Simulation summary

lithium orthoniobate (I-43m, No. 217), Li self-interstitial (Li_i)
functional: HSE06
remark: further charges may be stable
zero-phonon line energy E_ZPL for capture of a hole by the defect with charge 0: 4.90 eV
Franck-Condon shift d_FC for capture of a hole by a center of charge 0: 1.14 eV
mean energy of the phonons coupled to hole capture by a centre of charge 0: 75 meV
Huang–Rhys factor (lower bound) for hole capture in the 0 charge state: 15.2
classical hole capture barrier (q = 0): 3.09 eV
luminescence peak if a centre of charge 0 captures a hole radiatively: 3.76 eV

Cu4Ni2Sn3Sb3 (R32, No. 155), +3% biaxial strain in the (11-20) plane, other dimensions held
functional: HISS
density of states N(E) averaged over approximately E_F ± 0.4 eV: 0.327 states/eV per atom
strain energy: 19.53 meV atom⁻¹
⟨σ_∥⟩ (tension positive): 5.287 GPa

HfFeGe (P-62m, No. 189)
functional: r2SCAN
computed energy gap including spin-orbit interaction: 0.00 eV

HfZrO4 (Pc), Ga on Hf's site next to Y on Hf's site, an ordered alloy
functional: r2SCAN
(−/2−) thermodynamic transition level above the valence band edge: 0.45 eV

Cu4MnSe4 (I-42m, No. 121)
functional: r2SCAN
density of states N(E) averaged over approximately E_F ± 0.2 eV: 0.461 states/eV per atom
spin polarization near E_F: 48.82 %
maximum atom-resolved spin moment: 3.876 μB

rhombohedral tricalcium silicate
functional: r2SCAN
remark: signs depend on the cell's orientation
d22 (SHG): -0.48 pm/V
d33 (SHG): 0.21 pm/V
d31 (SHG): -0.17 pm/V

Li2PdAg2 (P4/mmm, No. 123)
functional: rev-vdW-DF2
magnetic moment: 0.00 μ_B/atom

Zr4ZnGaC2(11-20) (P-6m2, No. 187), 6.6 Å film
functional: r2SCAN
mean nearest-neighbour distance: 2.261 Å
distance between the top and bottom atomic planes of the slab: 4.923 Å
minimum interatomic distance: 2.130 Å

Al2SiTe (I-42d, No. 122)
functional: r2SCAN+rVV10 with independent particles and HSE06's gap, where absorption reaches 1 per μm
remark: 0.95 eV above the gap
optical absorption edge taken at α = 1 μm⁻¹: 2.53 eV

Ti3PdPtIn3 (P-6, No. 174)
functional: r2SCAN
net spin magnetisation including spin-orbit coupling: 0.53 μB per formula unit

La2MoSiO8 (P21/c, No. 14)
functional: r2SCAN
remark: without LO-TO splitting
highest phonon wavenumber at q = 0 (without LO–TO splitting): 956 1/cm

Mg3ReH7(11-20) (P63/mmc, No. 194), terminated by a half-occupied layer of H, with Mg3ReH3 beneath, from the bulk band edges
functional: HSE06
surface IP: 5.54 eV

GaAlNP(110) (Pmc21, No. 26), 9.1 Å film
functional: HSE06
surface electron affinity: 3.52 eV

C9H14AgN5S3 (P63/m, No. 176)
functional: r2SCAN+rVV10
Ag 4d PDOS per atom integrated over occupied states: 9.9
VBM-referenced center of mass of the occupied Ag 4d partial DOS: -2.50 eV
C 2p PDOS per atom integrated over occupied states: 2.6
VBM-referenced center of mass of the occupied C 2p partial DOS: -5.85 eV
N 2p PDOS per atom integrated over occupied states: 3.3
VBM-referenced center of mass of the occupied N 2p partial DOS: -4.82 eV

Ga2SbSe4 (P4/nnc, No. 126), vacancy on the Sb sublattice (VSb)
functional: HSE06
(−/2−) thermodynamic transition level above the valence band edge: 1.51 eV
(−/2−) thermodynamic transition level below the conduction band edge: 0.97 eV
(2−/3−) thermodynamic transition level above the valence band edge: 1.85 eV
(2−/3−) thermodynamic transition level below the conduction band edge: 0.63 eV

Rb2GeClI2Br (Immm, No. 71)
functional: evGW0@r2SCAN
computed bandgap: 2.44 eV

HfTi4Sn (P6/mmm, No. 191)
functional: r2SCAN
d ln μ/d ln V of the magnetic moment μ: 1.82
bulk modulus: 108 GPa

KBa2V4Si2N11 (P4bm, No. 100)
functional: r2SCAN
formation enthalpy: -1.12 eV per atom

awaruite (FeNi3), Ni vacancy hopping, path: the easiest
functional: r2SCAN on a learned potential's paths
migration energy: 1.37 eV

InHf2(PO4)3 (R-3c, No. 167)
functional: r2SCAN
∂E_g/∂p: -2.2 meV/GPa
computed band gap volume deformation potential: 0.28 eV
computed dE_g^dir/d ln V: 0.28 eV
bulk modulus: 131 GPa

NiAl (Imma)
functional: PBEsol+DMFT
largest persistent d-electron local moment in the paramagnet: 0.000 μB
largest instantaneous d-shell moment m_inst: 0.952 μB
ratio of the quasiparticle effective mass to the band mass: 1.155

antimony trifluoride (P212121, No. 19)
functional: HSE06
computed bandgap: 6.06 eV
experimental value: SbF3 (Ama2): optical gap 4.3 eV (UV-vis-NIR absorption edge)

Ni3PdSe8 (C2/m, No. 12)
functional: r2SCAN+rVV10
worst-axis resistivity scaling figure of merit ρ_0 × λ: 30.9 ×10⁻¹⁶ Ω m²

Nb2WSi6 (C222, No. 21)
functional: PBEsol+SOC
density of states N(E) averaged over approximately E_F ± 0.2 eV: 0.306 states/eV per atom